Computed values

Crystal; Symmetry; System; Method; Remark; Result; experimental value
tetragonal ZrOS; P4/nmm, No. 129; -; r2SCAN meta-GGA; -; "highest phonon frequency 647 cm-1; highest longitudinal phonon frequency at gamma 642 cm-1; mean phonon frequency 315 cm-1; Debye temperature of the mean phonon frequency 604 K; widest phonon gap 0 cm-1; zero point energy 58.5 meV/atom"; -
orthorhombic La5Sn; Cmmm, No. 65; -; r2SCAN meta-GGA; -; theoretical band gap with spin-orbit coupling 0.00 eV; -
rhombohedral Ag3AsO4; R3c, No. 161; -; HSE06 hybrid DFT; -; theoretical band gap 1.42 eV; Ag3AsO4 (P-43n): band gap 1.55 eV (powder, diffuse reflectance)
Ti2Ni4Al3; P-3m1; -; r2SCAN meta-GGA; -; "permittivity at 633 nm (ε1) 8.0; permittivity at 633 nm (ε2) 19"; -
cubic Cs2TlRuF6; Fm-3m, No. 225; -; HSE06 hybrid DFT; -; theoretical band gap 2.70 eV; -
monoclinic Ni2AsO4F; P21/c, No. 14; temperature: 300; Boltzmann equation in PET-OMat, on a structure that the potential relaxed and DFT didn't; -; "mean lattice thermal conductivity at 300 K by the Boltzmann equation in a learned potential 3.12 W/(m K); lattice thermal conductivity in its best direction at 300 K by the Boltzmann equation in a learned potential 3.41 W/(m K); lattice thermal conductivity in its worst direction at 300 K by the Boltzmann equation in a learned potential 2.75 W/(m K); ratio of the best direction's lattice thermal conductivity to the worst's at 300 K by the Boltzmann equation in a learned potential 1.24; mean lattice thermal conductivity with one isotope of each element at 300 K by the Boltzmann equation in a learned potential 3.13 W/(m K); mean width of the phonons, as a share of their frequency, at 300 K by the Boltzmann equation in a learned potential 2.45 %"; -
CdBeS2; I-42d; interstitial Be; HSE06 hybrid DFT; further charges may be stable; "transition level above valence band (+2/0) 2.71 eV; transition level below conduction band (+2/0) 0.82 eV"; -
gamma′-Cu3Al; -; Cu vacancy diffusion, path: the easiest that leads in all three directions; r2SCAN on a learned potential's paths; -; migration barrier in all three directions 0.97 eV; -
tetragonal Pt4Zn3Al; I4/mmm, No. 139; -; HSE06 hybrid DFT; -; bulk modulus 191 GPa; -
orthorhombic Au3Sn2Bi3; Cmcm, No. 63; -; r2SCAN+rVV10; -; "permittivity at 633 nm (ε1) -20; permittivity at 633 nm (ε2) 30"; -
triclinic C4H12O10Sr; P-1, No. 2; -; r2SCAN+rVV10; -; "nearest neighbours (H–O) 0.97 Å; nearest neighbours (H–C) 1.10 Å; nearest neighbours (C–O) 1.25 Å; nearest neighbours (Sr–O) 2.54 Å"; -
C20H22Ag2F12O4S4; P-1; -; r2SCAN+rVV10; -; "electron density of states mass 20 m_e; effective density of conduction states at 300 K 2.3e+21 per cm³; distance to the next conduction band 0.00 eV; hole mass 18 m_e; hole density of states mass 11 m_e; effective density of valence states at 300 K 9.5e+20 per cm³"; -